Simulation summary

## Rb2CuScBr6 [Fm-3m]
r2SCAN+rVV10 results
theoretical band-gap energy: 2.03 eV

## Na3La3SnS8 [R-3m]
DFT-HSE06 results
theoretical band-gap energy: 1.79 eV

## rock-salt CaSe [Fm-3m], +0.5% uniaxial strain along [111]
TASK results
theoretical band-gap energy: 3.48 eV
lab value: unstrained CaSe (NaCl structure, Fm-3m): band gap = 3.85 eV (2 K, indirect, X-Gamma)

## VPd2Pt2 [P4/m], 1 + 1 superlattice
MS-B86bl results
theoretical band-gap energy: 0.00 eV

## TaMoN2 [P-3m1, trigonal], (11-20) face, 7.2 Å thick film
DFT-PBEsol results
theoretical band-gap energy: 0.00 eV

## Ba2Cu2SeSF2 [P4mm]
DFT-HSE06 results
theoretical band-gap energy: 2.65 eV

## Y2Sb [I4/mmm, tetragonal], (100) face, 6.6 Å thick film
HISS+SOC results
theoretical band-gap energy: 0.00 eV

## BaPt2CuAgAu [Cccm, orthorhombic], SL with (m, n) = (1, 1)
r2SCAN+rVV10 results
theoretical band-gap energy: 0.00 eV

## In3PAs2 [Cm, monoclinic]
GW (G0W0 from r2SCAN) results
remark: doubtful: the k-mesh, or the interpolation on it, may be too coarse
theoretical band-gap energy: 0.53 eV
lab value: In3PAs2 (alloy, F-43m): band gap = 0.7 eV (0 K, transmission edge and photoluminescence)

## ordered Zr0.5Ti1.5Rh [P4mm, tetragonal]
DFT-r2SCAN results
theoretical band-gap energy: 0.00 eV

## IrAl31Bi16Sb16 [C2]
r2SCAN+rVV10 results
theoretical band-gap energy: 0.13 eV

## BaOsGeO6 [P312]
evGW@r2SCAN results
remark: doubtful
theoretical band-gap energy: 1.62 eV

## AlAsO3 [R-3]
DFT-HSE06 results
theoretical band-gap energy: 5.11 eV

## (LaxDy1−x)2O3 (x = 0.25) [Ia-3, cubic], chemically disordered alloy
DFT-HSE06 results
remark: 4f levels left out
theoretical band-gap energy: 5.22 eV

## UPdSb2 [P4/nmm, tetragonal], (001)-plane biaxial strain: +2%
DFT-HSE06 results
theoretical band-gap energy: 0.00 eV

## MgW2O6 [P2_1/c, monoclinic]
DFT-PBEsol results
theoretical band-gap energy: 0.88 eV

## TiAs (titanium arsenide) [P-6m2, hexagonal], under biaxial strain of -3% in the (0001) plane, other dimensions fixed
PBEsol+DMFT results
theoretical band-gap energy: 0.00 eV
lab value: unstrained TiAs (P63/mmc): band gap = 0 eV (metallic, no gap)

## LaSnTaO6 [P21/c]
r2SCAN+rVV10 results
theoretical band-gap energy: 4.35 eV

## YCuAg [Cmcm]
r2SCAN+rVV10 results
theoretical band-gap energy: 0.00 eV

## MgCN2 (magnesium cyanamide) [R-3m, rhombohedral]
DFT-HSE06 results
theoretical band-gap energy: 5.05 eV

## AgZrCl5 [C2/c, monoclinic]
DFT-HSE06 results
theoretical band-gap energy: 3.71 eV

## IrMnTe4 [P2/m, monoclinic]
r2SCAN+rVV10 results
theoretical band-gap energy: 0.00 eV

## TlTaSe3 [Pnma, orthorhombic], (001) face, 14.7 Å thick film
DFT-r2SCAN results
theoretical band-gap energy: 0.59 eV

## CoSc7Cl12 [R-3, rhombohedral]
DFT-HSE06 results
theoretical band-gap energy: 0.58 eV